DFT results

When KNi2Se2 (I4/mmm) is calculated with PBEsol+DMFT, the Sommerfeld coefficient γ is 19.450 mJ/(mol K²). Experiment gives KNi2Se2 (I4/mmm) a Sommerfeld coefficient of 44 mJ/(mol K²) (with a mass enhanced only at low temperatures, from 2 to 10 K, by heat capacity, on a powder).

When Nb6C (P-31m) is calculated with PBEsol+DMFT, the Sommerfeld coefficient γ is 18.186 mJ/(mol K²).

When Ca2Ni3As (R-3m) (+2.4% shear strain between [0001] and [11-20]) is calculated with PBEsol+DMFT, the Sommerfeld coefficient γ is 9.192 mJ/(mol K²).

We ran PBEsol+DMFT on niobium dioxide (NbO2) (Cm) and found that its Sommerfeld coefficient γ is 6.603 mJ/(mol K²).

We ran PBEsol+DMFT on IrCo5Ti6 (Immm) and found that its Sommerfeld coefficient γ is 55.85 mJ/(mol K²).

When Mg2HfTiP3N (C2/m) is calculated with PBEsol+DMFT, the Sommerfeld coefficient γ is 2.416 mJ/(mol K²).

We ran PBEsol+DMFT on IrCoZr4 (I422) and found that its Sommerfeld coefficient γ is 18.708 mJ/(mol K²).

We ran PBEsol+DMFT on rock-salt TiN (Fm-3m) and found that its Sommerfeld coefficient γ is 2.360 mJ/(mol K²). In the lab, TiN (Fm-3m) shows a Sommerfeld coefficient of 2.5 mJ/(mol K²) (low-temperature specific heat).

We ran PBEsol+DMFT on Al4CoFe3 (P4/mmm) (at 4 GPa) and found that its Sommerfeld coefficient γ is 33.928 mJ/(mol K²).

We ran PBEsol+DMFT on the Mo3CrC2N2(11-20) surface (P3m1) (4.2 Å film) and found that its Sommerfeld coefficient γ is 21.560 mJ/(mol K²).

We ran PBEsol+DMFT on the CoRuTa(10-10) surface (P63/mmc) (7.3 Å film) and found that its Sommerfeld coefficient γ is 15.267 mJ/(mol K²).

We ran PBEsol+DMFT on the (100) surface of VO (P4/nmm) (7.0 Å film) and found that its Sommerfeld coefficient γ is 7.068 mJ/(mol K²).